{"formula": "Co2KSe2", "sg": "I4/mmm", "xc": "DFT-r2SCAN", "pressure coefficient of the highest-frequency mode [cm-1/GPa]": 4.6, "−d ln ω_max/d ln V": 0.78, "minimum mode Grüneisen parameter γ_min (ω ≥ 50 cm-1)": 0.71, "K0 [GPa]": 40}
{"formula": "C4H4CoN2O6V2", "sg": "C2/c", "xc": "r²SCAN+rVV10", "pressure coefficient of the highest-frequency mode [cm-1/GPa]": 8.6, "−d ln ω_max/d ln V": 0.14, "minimum mode Grüneisen parameter γ_min (ω ≥ 50 cm-1)": -0.3, "K0 [GPa]": 50}
{"formula": "CuAu-ordered Ga0.5Al0.5N", "sg": "P-4m2", "xc": "DFT-r2SCAN", "pressure coefficient of the highest-frequency mode [cm-1/GPa]": 4.2, "−d ln ω_max/d ln V": 1.20, "minimum mode Grüneisen parameter γ_min (ω ≥ 50 cm-1)": 0.24, "K0 [GPa]": 204}
{"formula": "Ni2O6Sr3", "sg": "R-3c", "xc": "r²SCAN+U", "pressure coefficient of the highest-frequency mode [cm-1/GPa]": 4.6, "−d ln ω_max/d ln V": 0.99, "minimum mode Grüneisen parameter γ_min (ω ≥ 50 cm-1)": 0.5, "K0 [GPa]": 128}
{"formula": "Se4V5", "sg": "C2/m", "xc": "DFT-r2SCAN", "pressure coefficient of the highest-frequency mode [cm-1/GPa]": 4.8, "−d ln ω_max/d ln V": 0.93, "minimum mode Grüneisen parameter γ_min (ω ≥ 50 cm-1)": 0.6, "K0 [GPa]": 60}
{"formula": "post-perovskite CaIrO3", "xc": "DFT-r2SCAN", "pressure coefficient of the highest-frequency mode [cm-1/GPa]": 6.3, "−d ln ω_max/d ln V": 1.73, "minimum mode Grüneisen parameter γ_min (ω ≥ 50 cm-1)": 0.69, "K0 [GPa]": 177, "measured": "bulk modulus 181 GPa (single crystal, single-crystal compression to 8 GPa)"}
{"formula": "antiperovskite Mn3NPd", "xc": "DFT-r2SCAN", "remark": "In frozen waves, with the same functional and other k-points, the mode nearest to the one at 573 cm⁻¹ lies at 549, so that frequency is doubtful", "pressure coefficient of the highest-frequency mode [cm-1/GPa]": 7.0, "−d ln ω_max/d ln V": 1.65, "minimum mode Grüneisen parameter γ_min (ω ≥ 50 cm-1)": 0.93, "K0 [GPa]": 136}
{"formula": "Ru", "xc": "DFT-r2SCAN", "pressure coefficient of the highest-frequency mode [cm-1/GPa]": 2.1, "−d ln ω_max/d ln V": 2.73, "minimum mode Grüneisen parameter γ_min (ω ≥ 50 cm-1)": 1.4, "K0 [GPa]": 338, "measured": "bulk modulus 320.8 GPa (hcp)"}
{"formula": "Bi2CoMnO6", "sg": "C2/c", "xc": "r²SCAN+U", "pressure coefficient of the highest-frequency mode [cm-1/GPa]": 7.0, "−d ln ω_max/d ln V": 1.44, "minimum mode Grüneisen parameter γ_min (ω ≥ 50 cm-1)": -0.37, "K0 [GPa]": 128}
{"formula": "FeIr3", "sg": "Pm-3m", "xc": "DFT-r2SCAN", "pressure coefficient of the highest-frequency mode [cm-1/GPa]": 1.9, "−d ln ω_max/d ln V": 3.15, "minimum mode Grüneisen parameter γ_min (ω ≥ 50 cm-1)": 3.15, "K0 [GPa]": 305}
{"formula": "S2Y", "sg": "C2/m", "xc": "DFT-r2SCAN", "pressure coefficient of the highest-frequency mode [cm-1/GPa]": 5.6, "−d ln ω_max/d ln V": 0.81, "minimum mode Grüneisen parameter γ_min (ω ≥ 50 cm-1)": 0.1, "K0 [GPa]": 74}